antifluorite Li2Se (Fm-3m): calculated and measured properties

### Entropy at 300 K
| source | value | notes |
|---|---|---|
| measured | 71.2 J/(mol K) | standard entropy, 298 K |
| measured | 71.13 J/(mol K) | standard entropy, 298.15 K |
| PBE | 77.04 J/(K mol Li2Se) | calculated |
| PBEsol | 75 J/(K mol Li2Se) | calculated |
| PET-OMAD-S (machine-learned potential) | 76.86 J/(K mol Li2Se) | calculated |

### Volume
| source | value | notes |
|---|---|---|
| measured | 18.05 Å³/atom | diffraction |
| PBE | 18.07 Å³/atom | calculated |
| PBE+D3 | 17.03 Å³/atom | calculated |
| LDA | 16.92 Å³/atom | calculated |
| BLYP | 18.67 Å³/atom | calculated |
| vdW-DF-C09 | 18.03 Å³/atom | calculated |
| the RPA on the volume (on r2SCAN's orbitals) | 17.65 Å³/atom | calculated |
| r²SCAN | 17.88 Å³/atom | calculated |
| LAK | 18.22 Å³/atom | calculated |
| PBE0 | 17.77 Å³/atom | calculated |
| HSE06 | 17.76 Å³/atom | calculated |
| RPBE+D3 | 17.27 Å³/atom | calculated |
| PET-MAD (a learned potential that was trained on r2SCAN), at its own relaxed structure and not DFT's | 17.86 Å³/atom | calculated |
| optB88-vdW | 17.91 Å³/atom | calculated |
| the RPA on the volume (on PBEsol's orbitals) | 17.69 Å³/atom | calculated |

### Heat capacity at 300 K
| source | value | notes |
|---|---|---|
| measured | 71.47 J/(mol K) | heat capacity, 298.15 K |
| PBE | 67.65 J/(K mol Li2Se) | calculated |
| PET-OMAD-S (machine-learned potential) | 67.38 J/(K mol Li2Se) | calculated |
| PBEsol | 66.75 J/(K mol Li2Se) | calculated |

### Density
| source | value | notes |
|---|---|---|
| measured | 2.83 g/cm³ | fluorite, X-ray |
| measured | 2.91 g/cm³ | - |
| PBEsol | 2.933 g/cm³ | calculated |
| r²SCAN | 2.88 g/cm³ | calculated |
| HSE06 | 2.89 g/cm³ | calculated |
| PBE | 2.848 g/cm³ | calculated |
| r2SCAN+rVV10 | 2.91 g/cm³ | calculated |
| vdW-DF3-opt2 | 2.91 g/cm³ | calculated |
| r2SCANh | 2.88 g/cm³ | calculated |

### Lattice constant a
| source | value | notes |
|---|---|---|
| measured | 6.002 Å | antifluorite |
| measured | 6.005 Å | antifluorite |
| measured | 6.01 Å | cF12 |
| B3LYP | 6.026 Å | calculated |
| r²SCAN | 5.985 Å | calculated |
| PBEsol | 5.947 Å | calculated |
| HSE06 | 5.973 Å | calculated |
| PBE | 6.006 Å | calculated |
| HSEsol | 5.939 Å | calculated |
| HSE06+D3 | 5.805 Å | calculated |
| LDA | 5.848 Å | calculated |
| r2SCAN0 | 5.969 Å | calculated |
| RPBE | 6.089 Å | calculated |
| r2SCAN+rVV10 | 5.962 Å | calculated |
| revPBE+D3 | 5.781 Å | calculated |
| PBE0 | 5.974 Å | calculated |
| r2SCANh | 5.985 Å | calculated |

### Cohesive energy
| source | value | notes |
|---|---|---|
| measured | 224 kcal/mol, or 3.24 eV per atom | 298 K |
| measured | 3.34 eV per atom | heats of formation |
| diffusion Monte Carlo, on the r2SCAN structure | 3.38 eV/atom | calculated |
| r²SCAN | 3.32 eV/atom | calculated |
| RPA, on the r2SCAN structure | 3.2 eV/atom | calculated |
| AFQMC, on the r2SCAN structure | 3.43 eV/atom | calculated |
| r2SCAN+rVV10 | 3.4 eV/atom | calculated |

### Formation energy
| source | value | notes |
|---|---|---|
| measured | -419.2 kJ/mol, or -1.4482 eV/atom | formation enthalpy, 298.15 K |
| r2SCAN+D3 | -1.457 eV/atom | calculated |
| RPA, on the r2SCAN structure | -1.46 eV/atom | calculated |
| PBE | -1.271 eV/atom | calculated |
| LDA | -1.309 eV/atom | calculated |
| PET-OMat-S (machine-learned potential) | -1.274 eV/atom | calculated |
| HSEsol | -1.396 eV/atom | calculated |
| RPBE | -1.223 eV/atom | calculated |
| PBEsol | -1.256 eV/atom | calculated |
| BEEF-vdW | -1.294 eV/atom | calculated |
| r2SCAN+D4 | -1.427 eV/atom | calculated |
| optB88-vdW | -1.357 eV/atom | calculated |
| PET-MAD-S 1.6 (machine-learned potential) | -1.435 eV/atom | calculated |
| r²SCAN | -1.429 eV/atom | calculated |
| BEEF-vdW, with its ensemble's spread | -1.294 eV/atom | calculated |